When La$_{12}$Cr$_5$C$_{15}$ [P$\bar{6}$2m, No. 189] is calculated with r²SCAN, the average QTAIM atomic volume of La is 21.8 Å^3, the average QTAIM atomic volume of Cr is 14.6 Å^3 and the average QTAIM atomic volume of C is 15.7 Å^3.
We ran r²SCAN on a NiGaGe(100) slab [F$\bar{4}$3m, No. 216] (half a plane of Ni termination above GaGe) and found that its isotropic surface stress f (tensile positive) is 0.4 N/m.
We ran r²SCAN on MgZnSn [F$\bar{4}$3m, No. 216] and found that its mean atomic volume is 21.6 Å3/atom.
We ran r2SCAN + spin-orbit coupling on NbCoSi [Pnma] (remark: The undoped crystal's own electrons and holes change the coefficient by 10 μV/K or more up to 10²¹ per cm³ at 300 K, up to 10²¹ at 600 K and up to 10²¹ at 900 K, and the second set's often at heavier doping and lower temperature too. Those values, of which some even have their sign reversed, hang on the overlap, and on giving electrons and holes the same relaxation time) and found that its intrinsic Seebeck coefficient along the c axis at 300 K is 10 uV/K, its intrinsic Seebeck coefficient along the c axis at 600 K is 5 uV/K and its intrinsic Seebeck coefficient along the c axis at 900 K is 3 uV/K.
We ran r2SCAN+rVV10 on Ag$_3$RuBr$_7$ [Cm, No. 8] and found that its magnetic moment on the ruthenium atom is 1.24 μ_B.
We ran r2SCAN+rVV10 on Mg(SH)I [P63mc] and found that its E_above_hull is 20 meV per atom, its cohesive energy is 3.11 eV/atom, its mass density is 3.37 g/cm3 and its SOC-corrected formation energy is -0.936 eV/atom.
When ScFeRh$_2$ [Fm$\bar{3}$m, No. 225] is calculated with r²SCAN, the net magnetization is 0.90 T and the P(E$_F$) is -57 %.
When NaInGeS4 [Cmcm] is calculated with r2SCAN+rVV10, the valence-band separation E$_{v1}$ − E$_{v2}$ is 0.03 eV.
We ran HSE06 + spin-orbit coupling on p-type carriers in Ba$_3$Se$_2$S [Immm, No. 71] and found that its Seebeck coefficient at 300 K and a carrier concentration of 1e+18 cm⁻³ is 541 uV/K, its Seebeck coefficient at 300 K and a carrier concentration of 1e+19 cm⁻³ is 347 uV/K, its Seebeck coefficient at 300 K and a carrier concentration of 1e+20 cm⁻³ is 175 uV/K and its Seebeck coefficient at 300 K and a carrier concentration of 1e+21 cm⁻³ is 80 uV/K.
When copper metasilicate [Pmma, No. 51] is calculated with DD-r2SCANH (remark: not the ground state; doubtful), the calculated largest spacing between adjacent energy levels near the Fermi level is 5.522 eV. Experimentally, CuSiO3 (dehydrated dioptase, R-3) has a band gap of 3.52 eV (powder, 300 K, UV-VIS reflectance).
When MgMnTe$_2$ [P$\bar{4}$m2, No. 115] (at a temperature of 300 K) is calculated with r2SCAN+rVV10, the cutoff frequency for 50% of the phonon heat transport in 100 nm grains is 42 cm⁻¹ and the cutoff frequency for 90% of the phonon heat transport in 100 nm grains is 84 cm⁻¹.
We ran r²SCAN on Sr$_4$V$_2$O$_4$(Se$_2$O$_5$)(SeO$_3$)$_4$ [Fdd2, No. 43] and found that its average QTAIM atomic volume of Sr is 17.1 Å^3, its average QTAIM atomic volume of V is 7.2 Å^3, its average QTAIM atomic volume of Se is 15.9 Å^3 and its average QTAIM atomic volume of O is 15.2 Å^3.
When p-type carriers in Ba$_3$Si$_2$B$_6$O$_{16}$ [P$\bar{1}$, No. 2] is calculated with HSE06 + spin-orbit coupling (remark: The holes are so heavy that they may hop rather than move in bands, which the calculation assumes), the maximum PF/τ at 300 K is 6.2 ×10¹⁰ W/(m K² s), the maximum PF/τ at 600 K is 7.0 ×10¹⁰ W/(m K² s) and the maximum PF/τ at 900 K is 6.4 ×10¹⁰ W/(m K² s).
When NiPd$_2$Cu [P4/mmm, No. 123] is calculated with r²SCAN, the nickel 3d density of states at the Fermi energy per eV per nickel atom is 1.27, the palladium 4d density of states at the Fermi energy per eV per palladium atom is 0.40 and the copper 3d density of states at the Fermi energy per eV per copper atom is 0.18.
When the Sn$_{Au}^{0}$ defect (10-fold site) in Au$_2$Cu$_2$Sn [I4mm, No. 107] (25-atom host supercell) is calculated with r²SCAN, the average displacement of first-nearest-neighbor atoms away from the defect site is 0.057 Å and the largest displacement of a host atom is 0.166 Å.
We ran HSE06 + spin-orbit coupling on ZnIn$_2$SnP$_4$ [I$\bar{4}$2m, No. 121] and found that its σ$_{aa}$/τ at zero doping and T = 900 K is 0.00067 ×10¹⁸ per Ω m s and its intrinsic electrical conductivity in the c direction divided by the relaxation time at 900 K is 0.00061 ×10¹⁸ per Ω m s.
We ran r²SCAN on a (110) slab of Al8Cu4Nd [I4/mmm, no. 139] (terminated by 2 Al, with 2 Al and 2 Cu beneath) and found that its work function is 4.42 eV.
We ran rVV10 on 2H-tantalum diselenide [P6$_3$/mmc, No. 194] ([1$\bar{1}$00]–[0001] shear strain: +2.25%) and found that its calculated energy band gap is 0.00 eV. In the lab, unstrained TaSe2 (2H, P63/mmc) shows a band gap of 0 eV (a metal, no gap).
When B$_3$AlP$_3$As [Amm2, No. 38] (pressure: 4.5 GPa) is calculated with GGA-PBEsol, the average DOS within approximately ±0.2 eV of the Fermi level is 0.077 states/eV per atom.
When a manganese monosilicide(012) slab [P2$_1$/c, No. 14] is calculated with r²SCAN, the work function is 4.45 eV.
When Ca2LaO6Ru [Pc, no. 7] is calculated with r²SCAN, the effective mass of electrons is 8.50 m₀.
We ran r²SCAN on Zr$_4$Ag$_5$ [I4/mmm, No. 139] and found that its unscreened Drude plasma frequency ħω_p is 3.13 eV, its minimum Drude plasma frequency over polarization directions is 2.94 eV, its lowest plasmon excitation energy is 10.95 eV, its fraction of incident sunlight absorbed by an opaque specimen is 40 %, its daylight transmittance of a 10 nm film is 19 % and its energy width ΔE of the hyperbolic window is 0.00 eV.
When Mg3MnS4 [P2/c] (at 300 K) is calculated with r²SCAN, the median mean free path of heat-carrying phonons is 43 nm, the median phonon group velocity (heat-carrying modes) is 3.9 km s⁻¹ and the median phonon scattering time for heat-carrying modes is 8.6 ps.
When NaRhUSe$_3$ [Cmcm, No. 63] is calculated with r²SCAN, the net magnetic moment μ is 0.00 Bohr magnetons per atom.